Y5GaSe4 in I4/m | r2SCAN | real permittivity ε′ at 633 nm: 1.1 | imaginary dielectric function ε2(633 nm): 8.2
SnZnSeTe in Pmn21 | TASK | calculated band gap: 1.78 eV
Sr2GaAl in P21/m | r2SCAN | 44 component of the elastic stiffness tensor in Voigt notation: 23.7 GPa | 55 component of the elastic stiffness tensor in Voigt notation: 15.1 GPa | 66 component of the elastic stiffness tensor in Voigt notation: 15.3 GPa | 15 component of the elastic stiffness tensor in Voigt notation: 8.5 GPa | 25 component of the elastic stiffness tensor in Voigt notation: -1.9 GPa | 35 component of the elastic stiffness tensor in Voigt notation: -4.2 GPa
CsRbTlBr3 in P21/m | r²SCAN+rVV10 | average Bader charge of Cs: 0.84 e | average Bader charge of Rb: 0.84 e | average Bader charge of Tl: 0.64 e | average Bader charge of Br: -0.77 e
CuRh2Se4 in Fd-3m | r2SCAN | EPC constant λ: 0.83 | relative contribution of the three lowest phonon branches to λ: 34 % | superconducting Tc: 5.5 K | Tc^aniso: 5.5 K | superconducting transition temperature from the McMillan formula: 6.0 K | Allen–Dynes Tc: 6.3 K; vs measured: electron–phonon coupling constant 0.64 (cubic spinel, ceramic, by McMillan's formula, specific heat and Tc), superconducting temperature 3.48 K (spinel)
LiSrVO4 in I-4 | r2SCAN | V/N: 13.7 A^3/atom
Sb3Hf on amorphous ZrO2 | r²SCAN with HSE06 band edges (remark: a learned potential made the glass; doubtful) | p-type SBH: 3.75 eV
double perovskite Sr2NdSbO6, at 300 K | r2SCAN | κL,a: 2.6 W/m-K | lattice thermal conductivity along [010]: 2.6 W/m-K | phonon thermal conductivity parallel to c: 2.5 W/m-K
Sc2Co3Rh in P63/mmc | r2SCAN | worst-axis resistivity scaling figure of merit ρ0 × λ: 21.8 ×10⁻¹⁶ Ω m²
Zn3MoN4 in Pmn21 | r2SCAN | temperature coefficient of the conduction band edge at 300 K (fixed lattice): -0.19 meV/K | conduction band edge shift due to zero-point motion in a fixed cell: -128 meV | conduction band edge shift at 300 K (fixed lattice): -161 meV
SrIrZnGa in R3m, neutral strontium-site vacancy, 32-atom cell | r²SCAN+rVV10 | D(E) averaged from about 0.4 eV below to about 0.4 eV above EF: 0.451 states/eV per atom
Cs2RbVBr6 in Fm-3m | r²SCAN+U+rVV10 | ΔE_hull: 39 meV/atom | calculated density: 3.95 g/cm³
Cr4ZnGeC2 in P-6m2 | r2SCAN | E_form: 0.00 eV per atom
Ba2LaNbO6 in C2/m, neutral oxygen-site vacancy, site 4i at 0.27 0 0.2, O-rich | r2SCAN | E_f: 6.65 eV
Ce3O4Te in P4/mmm | HSE06 | maximum absolute site-projected moment within Ce spheres: 0.88 μB
HgTlAt in P4/nmm | r²SCAN+rVV10 | calculated band gap: 0.74 eV
Pd3Bi2S2 in I213 | r2SCAN | Pd 4d PDOS per atom integrated over occupied states: 9.1 | EF-referenced center of mass of the occupied Pd 4d partial DOS: -3.52 eV | Bi 6s PDOS per atom integrated over occupied states: 1.9 | EF-referenced center of mass of the occupied Bi 6s partial DOS: -11.22 eV | Bi 6p PDOS per atom integrated over occupied states: 2.8 | EF-referenced center of mass of the occupied Bi 6p partial DOS: -3.42 eV
ZnTiSb2O6 in P1 | r2SCAN (remark: signs depend on the cell's orientation) | Pockels coefficient r12: 1.29 pm/V | Pockels coefficient r53: -1.18 pm/V | Pockels coefficient r62: -0.83 pm/V | Pockels coefficient r31: 0.83 pm/V | Pockels coefficient r63: -0.71 pm/V | Pockels coefficient r52: 0.33 pm/V
Hf3CoSi3 in C2/m, antimony dopant on a silicon site (next to 3 Co, 5 Hf and 1 Si), 16.7% Sb | LAK (remark: doubtful: the average over energy may be far from the value at the Fermi level itself, and can even change the other way) | D(E) averaged from about 0.4 eV below to about 0.4 eV above EF: 0.426 states/eV per atom
Sr2Pt3Zn5 in Ibam | r2SCAN | average Bader volume per Sr atom: 18.2 Å^3 | average Bader volume per Pt atom: 26.6 Å^3 | average Bader volume per Zn atom: 15.8 Å^3
CrP2O8 in C2/c, at 300 K | r2SCAN | median mean free path of heat-carrying phonons: 19 nm | median heat-carrier speed: 3.3 km/s | median phonon scattering time for heat-carrying modes: 5.0 ps
La3RuCu in P-1 | r2SCAN | magnitude of the Cu quadrupole coupling constant: 19.7 MHz | highest ν_NQR(Cu): 11.0 MHz
AlB4P3Sb2 in R3m | HSE06 | median optical transition energy: 5.692 eV
Au2Zn2Sn in I4/mmm | r2SCAN | interband part of Im ε(ω) at a photon energy of 3 eV: 9.9 | interband part of Im ε(ω) at a photon energy of 5 eV: 4.9